Simulation summary

Formula & Functional & Band gap by QSGW with the vertex [eV] & Least direct gap by QSGW with the vertex [eV] & measured \\
\hline
B2 cesium auride & QSGW with the vertex & 2.82 & 3.50 & optical gap = 2.6 eV (optical absorption) \\